Simulation summary

YIrGe (P-6m2) by PBE => density 9.84 g/cm³, cohesive energy 5.89 eV/atom, states at Fermi level 0.66 per eV per atom
Ga2InN3 (#119) by optB88-vdW => electron effective mass 0.07 m_e
(C4H6O2)(Br2) (P-1) by r2SCAN+D4 => volume 12.6 Å³/atom
ScPb3S4 (#221) by LDA => volume 23.1 Å³/atom
Na4Ba3SrH12 (#6) by r2SCAN => formation energy -0.47 eV/atom
BaSbBr (Pnma) by vdW-DF3-opt2 => formation energy -1.50 eV/atom
CuCrVO5 (#15) by r2SCAN => volume 11.4 Å³/atom
Cr2SeCl2 (#164) by r2SCAN+rVV10 => density 4.14 g/cm³, energy above competing phases 22 meV/atom, cohesive energy 3.70 eV/atom, states at Fermi level 0.19 per eV per atom
LiCu3S8 (R-3) by PBEsol => formation energy -0.29 eV/atom
ordered SrTe0.5S0.5 (#123) by r2SCAN => highest zone-centre vibration of the computed cell 168.9 cm⁻¹, energy of mixing from SrTe and SrS in the Fm-3m structure 105.2 meV/atom
SnVCl8 (P2/m) by r2SCAN+U+rVV10 => magnetic moment 0.00 μB/atom
KVN2 (#129) by r2SCAN => density 3.38 g/cm³, energy above competing phases 41 meV/atom, cohesive energy 4.68 eV/atom
Ru2VSb (#225) by r2SCAN => density 10.32 g/cm³, cohesive energy 5.17 eV/atom
γ-CuBr (#216) by r2SCAN => density 5.27 g/cm³, cohesive energy 2.94 eV/atom [experimental value: density = 5.06 g/cm³ (sphalerite), cohesive energy = 2.9 eV per atom]
SrO2 (#194) by r2SCAN => density 3.99 g/cm³, energy above competing phases 85 meV/atom, cohesive energy 4.50 eV/atom [experimental value: SrO2 (tetragonal, I4/mmm): density = 4.71 g/cm³ (X-ray density)]
CsSb(CO3)F2 (#1) by PBE0 => computed least direct gap 6.28 eV, density 3.70 g/cm³
SnS2 (#227), +1.6% strain applied along the [111] axis by PBE => computed smallest direct gap 1.224 eV [experimental value: unstrained SnS2 (CdI2 type, P-3m1): smallest direct gap = 2.88 eV (single crystal, forbidden direct transitions, optical absorption)]
ordered ZnSe0.5Te0.5 (#115), at a pressure of 4 GPa by PBEsol => change in volume -5.924 %
NaHS (Imm2) by r2SCAN => volume 17.5 Å³/atom
RbAuBr4 (#14) by r2SCAN+rVV10 => computed least direct gap 1.74 eV
NbSeBr (#160) by r2SCAN+D4 => formation energy -1.10 eV/atom
ordered In0.5Sc0.5N (#156) by PBEsol => static dielectric constant 13.0
Cs2CaSnBr6 (#225) by r2SCAN+rVV10 => volume 37.8 Å³/atom
CuAgPdSn (#4), (2,2) superlattice by PBEsol => density of states within about 0.4 eV of the Fermi level 0.350 states/eV per atom
B1 NaF, at a pressure of 6 GPa by PBEsol => Poisson's ratio (Hill average) 0.279, longitudinal speed of sound in a polycrystal 6.469 km/s, transverse speed of sound in a polycrystal 3.580 km/s, elastic Debye temperature 529.8 K [experimental value: NaF (Fm-3m) at ambient pressure: Poisson's ratio = 0.24 (single crystal, 300 K, isotropic average of handbook single-crystal elastic constants), longitudinal speed of sound = 5.67 km/s (298 K), transverse speed of sound = 3.33 km/s (isotropic speed), Debye temperature = 491 K]
γ-InSe (R3m), neutral Se vacancy (site 2 of 2), 28-atom cell, In-rich by PBE+D3 (remark: doubtful: it includes the strain energy of another functional's geometry) => formation energy 0.99 eV
BaCdTl (P63/mmc) by r2SCAN => density 7.50 g/cm³, energy above competing phases -9 meV/atom, cohesive energy 2.19 eV/atom, states at Fermi level 0.22 per eV per atom
TaCBr (#59) by r2SCAN+rVV10 => volume 20.1 Å³/atom
NbCo2Pd (#139) by r2SCAN => largest atomic moment 1.79 μB, magnetisation 0.00 T, size of the spin polarisation at Fermi level 0.0 %, lead of parallel spins over the best other order -109 meV per magnetic atom
NaZn2AlSe4 (#166) by r2SCAN+rVV10 => density 4.77 g/cm³, energy above competing phases 39 meV/atom, cohesive energy 3.36 eV/atom
B2 PdCu (Pm-3m), +1% uniaxial strain along [110] by MACE-MPA-0 (machine-learned potential) => lowest optical phonon at the zone centre (negative if imaginary) 192.8 cm⁻¹
zinc-blende BP (F-43m) by PET-OMAD-S (machine-learned potential) => bulk modulus 159 GPa [experimental value: bulk modulus = 173 GPa]